BC8 elemental silicon, 4 GPa
functional: WC
lowest optical phonon at the zone centre (negative if imaginary): 137.0 cm⁻¹

Zr5Sn3 (space group P63/mcm), (0001) surface, ending in half a plane of Zr over Zr3Sn3
functional: r2SCAN
outer atoms move out from slab middle (Zr): -0.13 Å

Ta3Fe (space group #123)
functional: r2SCAN
absorption of a small sphere in water (400 to 700 nm): 13 μm²/μm³
absorption of a small sphere in water (700 to 1350 nm): 4.0 μm²/μm³

CoAgSn2 (space group #164)
functional: PBEsol
lowest optical phonon at the zone centre (negative if imaginary): 112.1 cm⁻¹
resistivity from phonons at 300 K (in the basal plane): 10.06 μΩ cm
resistivity from phonons at 300 K (along c): 46.91 μΩ cm
electron-phonon coupling constant λ: 0.372
electrons' mean free path at 300 K: 7.784 nm

scandium tribromide (space group #148), at a temperature of 600 K
functional: r²SCAN+rVV10
lattice thermal conductivity: 0.90 W/(m K)
isotopically pure lattice thermal conductivity: 0.90 W/(m K)
lattice thermal conductivity in 100 nm grains: 0.81 W/(m K)
lattice thermal diffusivity: 0.66 mm²/s
isochoric heat capacity: 1.37 MJ/(m³ K)
heat capacity weighted anharmonic linewidth percent of frequency: 5.4

InSiO3 (space group P-31m), N on O's site
functional: HSE06
transition level above valence band (0/-1): 2.03 eV
transition level below conduction band (0/-1): 2.32 eV

alpha-Ca3Al2N4
functional: r2SCAN
hole mass (along b): 3.6 m_e
hole mass (at 9° from a): 4.2 m_e
hole mass (at 9° from the normal to the ab plane): 8.8 m_e

strontium tin oxide (space group #74), O vacancy (V_O), Wyckoff position 8g (0.25, 0.04, 0.25)
functional: HSE06
remark: further charges may be stable; The perfect crystal gains by a distortion that a defect or a carrier set off in another calculation, so it is probably unstable at 0 K, and these numbers are for the undistorted form
transition level above valence band (+2/0): 2.76 eV
transition level below conduction band (+2/0): 0.71 eV

LuNbO4 (space group C2/m)
functional: r2SCAN
electron mass (along b): 0.75 m_e
electron mass (at 23° from [101]): 1.4 m_e
electron mass (at 12° from [10−1]): 3.0 m_e

Cs2CuMgCl5 (space group #36)
functional: r²SCAN+rVV10
field gradient Vzz (Cu): 6.30 ×10²¹ V/m²
field gradient's asymmetry (Cu): 0.33
quadrupole coupling size (Cu): 33.5 MHz
highest NQR line (Cu): 17.1 MHz
field gradient Vzz (Mg): -1.21 ×10²¹ V/m²
field gradient's asymmetry (Mg): 0.62

Zn2TeO5 (space group #15)
functional: Boltzmann equation in the hybrid HSE06
share of the lattice thermal conductivity that is tunnelling between modes at 300 K by the Boltzmann equation in HSE06: 15.03 %
ratio of the best direction's lattice thermal conductivity to the worst's at 300 K by the Boltzmann equation in HSE06: 1.74
lattice thermal conductivity in its worst direction at 300 K by the Boltzmann equation in HSE06: 2.43 W/(m K)
mean width of the phonons, as a share of their frequency, at 300 K by the Boltzmann equation in HSE06: 3.07 %
mean lattice thermal conductivity at 300 K by the Boltzmann equation in HSE06: 3.29 W/(m K)
mean lattice thermal conductivity in HSE06 at 300 K in grains of 20 nm: 2.14 W/(m K)

BiNi2FeO6 (space group #146)
functional: r²SCAN+U
bulk over shear modulus: 2.24
longitudinal sound speed: 6.29 km/s
transverse sound speed: 3.33 km/s
mean sound speed: 3.72 km/s
Debye temperature: 498 K
minimum lattice thermal conductivity: 1.5 W/(m K)

Y3GaO6 (space group #36)
functional: r2SCAN
computed band gap: 4.4 eV
experimental value: band gap = 5.49 eV (powder, UV-visible absorption)

TmV6Sn6 (space group P6/mmm)
functional: r2SCAN
remark: 4f levels left out
computed band gap: 0.0 eV

CrVO4-type iron(III) vanadate, (010) face, a half layer of Fe termination above 2 O
functional: r²SCAN+U
moment within spheres of topmost atoms (Fe): 3.69 μB

Li2BaSi (space group #59)
functional: r2SCAN
field gradient Vzz (Li): 0.31 ×10²¹ V/m²
field gradient's asymmetry (Li): 0.07
quadrupole coupling size (Li): 0.302 MHz
highest NQR line (Li): 0.151 MHz
field gradient Vzz (Ba): 3.43 ×10²¹ V/m²
field gradient's asymmetry (Ba): 0.50

4H-carborundum, P–S complex (P_Si–S_C)
functional: r2SCAN
binding energy (positive if they attract) (P_Si(+1) + S_C(+2) → P_Si–S_C(+3)): -1.34 eV
binding energy (positive if they attract) (P_Si(+1) + S_C(+1) → P_Si–S_C(+2)): -0.16 eV
binding energy (positive if they attract) (P_Si(+1) + S_C(0) → P_Si–S_C(+1)): 1.15 eV

MgTa2Ir3Sb3 (space group Cc), Sb vacancy, site 4a at 0.24 0.08 0.76
functional: r²SCAN with HSE06 band edges
remark: further charges may be stable
zero phonon line (hole capture at charge -2): 0.97 eV
relaxation energy (hole capture at charge -2): 0.11 eV
mean phonon energy (hole capture at charge -2): 16 meV
lower bound on the Huang Rhys factor (hole capture at charge -2): 6.5
classical barrier to nonradiative capture (hole capture at charge -2): 1.72 eV
emission peak if radiative (hole capture at charge -2): 0.86 eV

Ba2MnO4 (space group #62)
functional: r²SCAN+U
volume: 17 Å³/atom

Ba2ZnS3 (space group #62), (001) face, Zn termination above S, from the bulk band edges
functional: r²SCAN+rVV10
surface electron affinity: 3.2 eV

indium sulphide (space group #55), two-dimensional crystal, 2L
functional: r²SCAN+D3(BJ)-ATM
surface ionization energy: 6.6 eV

Ca2ZrO4 (space group #55), O vacancy (V_O), Wyckoff position 4g (0.23, 0.04, 0)
functional: r²SCAN with HSE06 band edges
remark: further charges may be stable
unpaired electrons (charge +2): 0.00
unpaired electrons (charge +1): 1
unpaired electrons (charge 0): 0.00

YAuZn11 (space group #12)
functional: r2SCAN
wavelength (dip in reflectance): 580 nm
reflectance (dip in reflectance): 62 %

TaNi2Ga on AlGaSb2(110)
functional: r2SCAN
interface energy: 0.73 J/m²

La2CoGeO6 (space group R-3)
functional: r²SCAN+U
net magnetic moment: 0.0 μB/atom

PdSnI4 (space group #15)
functional: r²SCAN+rVV10
computed least direct gap with spin-orbit coupling: 1.17 eV

NaLaGa4S8 (space group #70), substitutional Zr on the La site (Zr_La), Wyckoff 8a (0.12, 0.12, 0.12), at the chemical potential limit that most favors the defect
functional: r²SCAN with HSE06 band edges
formation energy with Fermi level at valence band top (charge +1): -0.59 eV
formation energy with Fermi level at valence band top (charge 0): 1.43 eV
formation energy with Fermi level at valence band top (charge -1): 4.86 eV

AlGeO3 (space group #162), O vacancy (V_O)
functional: DD-RSH-CAM
transition level above valence band (+2/+1): 2.67 eV
transition level below conduction band (+2/+1): 4.19 eV
transition level above valence band (+1/0): 3.04 eV
transition level below conduction band (+1/0): 3.82 eV

Sr2ZnTiS5 (space group #36), S vacancy (V_S), site at 0 0.28 0.04, multiplicity 4, Wyckoff letter a
functional: r²SCAN with HSE06 band edges
remark: further charges may be stable; By its imaginary polar vibration the perfect crystal would distort at 0 K, and these numbers are for the undistorted form
emission width at 300 K (hole capture at charge +1): 0.36 eV

ordered Ga0.75Al0.25P (space group #215)
functional: r2SCAN
electron Frohlich coupling: 0.219
electron polaron binding: 11 meV
hole Frohlich coupling: 0.256
hole polaron binding: 13 meV
hole polaron mass: 0.52 m_e
mean longitudinal polar phonon: 51 meV

AgCdI3 (space group #12)
functional: r2SCAN
remark: doubtful
hole mass (harmonic mean over directions): 1.528 m_e

Hf9HgSn2 (space group #123), partner: MgO(001), face: (1 0 0)
functional: r2SCAN
work of adhesion to MgO(001) by r2SCAN: 1.94 J/m²